Computed values

Formula	Space group	System	Theory	Result	experimental value
tetragonal HfPd12In3	No. 123	-	r²SCAN	reflectance (450 nm) 56 %; reflectance (550 nm) 66 %; reflectance (633 nm) 64 %; reflectance (650 nm) 63 %	-
monoclinic BaIn2O4	No. 14	r2SCAN-optimized structure	HISS	calculated least direct gap 3.55 eV	band gap = 2.8 eV (monoclinic, powder, diffuse reflectance)
tetragonal PrCuAl3	No. 107	-	r²SCAN	states at the Fermi level per eV per atom of its element (Pr 5d) 0.50; states at the Fermi level per eV per atom of its element (Cu 3d) 0.059; states at the Fermi level per eV per atom of its element (Al 3p) 0.17	-
ScAuGe	P63mc	-	r²SCAN	field gradient Vzz (Sc) 0.05 ×10²¹ V/m²; field gradient's asymmetry (Sc) 0.00; quadrupole coupling size (Sc) 0.288 MHz; highest NQR line (Sc) 0.062 MHz; field gradient Vzz (Ge) 5.83 ×10²¹ V/m²; field gradient's asymmetry (Ge) 0.00	-
hexagonal Mn3Cu4Ge2	No. 189	-	r²SCAN	site moments (Mn) 3.62 μB; site moments (Ge) -0.12 μB	-
tetragonal SrMgAgAu2	No. 119	-	r²SCAN	field gradient Vzz (Ag) -1.44 ×10²¹ V/m²; field gradient's asymmetry (Ag) 0.00	-
triclinic C11H12ClNO4S	No. 2	-	r²SCAN+rVV10	electron mass (at 8° from a) 4.9 m_e; electron mass (at 8° from the normal to the ac plane) 6.3 m_e; electron mass (normal to the ab plane) 50 m_e	-
AgHg2AlS4	I-42m	interstitial H	HSE06	transition level above valence band (+1/0) 1.57 eV; transition level below conduction band (+1/0) 0.00 eV	-
Ni8Si2B	C2/m	-	r²SCAN	permittivity at 633 nm (ε1) -3.8; permittivity at 633 nm (ε2) 19	-
K2Cu3US5	Cmcm	-	r²SCAN	rms displacement along one axis at 0 K (K) 0.064 Å; rms displacement along one axis at 0 K (Cu) 0.052 Å; rms displacement along one axis at 0 K (U) 0.030 Å; rms displacement along one axis at 0 K (S) 0.052 Å	-
rhombohedral K2CeTe3O12	No. 166	-	r²SCAN	hole mass (in the ab plane) 3.9 m_e; hole mass (along c) 1.3 m_e	-
Zr3O	R-3c	-	vdW-DF-cx	density of states within about 0.2 eV of the Fermi level 0.449 states/eV per atom	-